DFT results

| crystal | symmetry | case | theory | result | experiment |
|---|---|---|---|---|---|
| NaAg2As2 | I4/mmm | element: Na | PET-MAD, harmonic, on a structure that the potential relaxed and DFT didn't | MLIP ratio of the top to the bottom of the first phonon gap (1 if gapless) 1.11; zero-point energy from a machine-learned potential 20.4 meV per atom; MLIP vibrational entropy S_vib at 298 K 226.0 J/(mol K); Na-projected average phonon frequency ⟨ω⟩ (ML potential) 108 cm-1; mean force constant ⟨F⟩ of sodium calculated with a machine-learning interatomic potential 16 N/m; √⟨u²⟩ per Cartesian direction for Na at T = 0 K (machine-learned force field) 0.0843 Å | - |
| TaNbSe2S4 | No. 11 | - | PET-MAD, harmonic (on a structure that the potential relaxed and DFT didn't) | MLIP ratio of the top to the bottom of the first phonon gap (1 if gapless) 1.34; zero-point energy from a machine-learned potential 38.8 meV per atom; MLIP vibrational entropy S_vib at 298 K 236.8 J/(mol K); harmonic phonon heat capacity at 298 K calculated with a machine-learned potential 180.8 J/(mol K) | - |
| Ag4IBr4Cl | Cm | - | PET-MAD, harmonic (on a structure that the potential relaxed and DFT didn't) | MLIP ratio of the top to the bottom of the first phonon gap (1 if gapless) 1.89; zero-point energy from a machine-learned potential 14.6 meV per atom; MLIP vibrational entropy S_vib at 298 K 541 J/(mol K); harmonic phonon heat capacity at 298 K calculated with a machine-learned potential 245 J/(mol K) | - |
| BaSrHf2O6 | No. 12 | - | a learned potential, harmonic, on a structure that the potential relaxed and DFT didn't | MLIP ratio of the top to the bottom of the first phonon gap (1 if gapless) 1.16; zero-point energy from a machine-learned potential 54.5 meV per atom; MLIP vibrational entropy S_vib at 298 K 249 J/(mol K) | - |
| NaBF4 (sodium tetrafluoroborate) | No. 31 | - | a learned potential, harmonic, on a structure that the potential relaxed and DFT didn't | MLIP ratio of the top to the bottom of the first phonon gap (1 if gapless) 1.09; zero-point energy from a machine-learned potential 78.2 meV per atom; MLIP vibrational entropy S_vib at 298 K 145.2 J/(mol K) | NaBF4 (Cmcm): standard entropy 145.3 J/(mol K) (298.15 K, evaluated compilation) |
| orthorhombic TiNiSi | - | - | a learned potential, harmonic, on a structure that the potential relaxed and DFT didn't | MLIP ratio of the top to the bottom of the first phonon gap (1 if gapless) 1.26; zero-point energy from a machine-learned potential 50.4 meV per atom; MLIP vibrational entropy S_vib at 298 K 66.0 J/(mol K) | - |
| CsAgTe | No. 129 | element: Ag | PET-OMAD, harmonic (on a structure that the potential relaxed and DFT didn't) | MLIP ratio of the top to the bottom of the first phonon gap (1 if gapless) 1.14; zero-point energy from a machine-learned potential 13.0 meV per atom; MLIP vibrational entropy S_vib at 298 K 165.3 J/(mol K); harmonic phonon heat capacity at 298 K calculated with a machine-learned potential 74.1 J/(mol K); Ag-projected average phonon frequency ⟨ω⟩ (ML potential) 62 cm-1; √⟨u²⟩ per Cartesian direction for Ag at T = 298 K (machine-learned force field) 0.207 Å | - |
| Ga3Al | Cm | - | a learned potential, harmonic, on a structure that the potential relaxed and DFT didn't | MLIP ratio of the top to the bottom of the first phonon gap (1 if gapless) 1.16; zero-point energy from a machine-learned potential 28.7 meV per atom; MLIP vibrational entropy S_vib at 298 K 147.6 J/(mol K) | - |
| ZrTiTe4 | P-3m1 | - | PET-MAD, harmonic (on a structure that the potential relaxed and DFT didn't) | MLIP ratio of the top to the bottom of the first phonon gap (1 if gapless) 1; zero-point energy from a machine-learned potential 21.2 meV per atom; MLIP vibrational entropy S_vib at 298 K 257.4 J/(mol K); harmonic phonon heat capacity at 298 K calculated with a machine-learned potential 145.2 J/(mol K) | - |
| GdTi3H8 | Pm-3m | element: H | a learned potential, harmonic, on a structure that the potential relaxed and DFT didn't | MLIP ratio of the top to the bottom of the first phonon gap (1 if gapless) 1.08; zero-point energy from a machine-learned potential 159.5 meV per atom; MLIP vibrational entropy S_vib at 298 K 125 J/(mol K); H-projected average phonon frequency ⟨ω⟩ (ML potential) 1187 cm-1; √⟨u²⟩ per Cartesian direction for H at T = 298 K (machine-learned force field) 0.131 Å | - |
| CaTc2P2 | I4/mmm | - | PET-OMat, harmonic (on a structure that the potential relaxed and DFT didn't) | MLIP ratio of the top to the bottom of the first phonon gap (1 if gapless) 1.2; zero-point energy from a machine-learned potential 43.3 meV per atom; MLIP vibrational entropy S_vib at 298 K 130.5 J/(mol K); harmonic phonon heat capacity at 298 K calculated with a machine-learned potential 111.0 J/(mol K) | - |
| LiCd2AlS4 | No. 82 | - | a learned potential, harmonic, on a structure that the potential relaxed and DFT didn't | MLIP ratio of the top to the bottom of the first phonon gap (1 if gapless) 1.14; zero-point energy from a machine-learned potential 45.1 meV per atom; MLIP vibrational entropy S_vib at 298 K 226.4 J/(mol K) | - |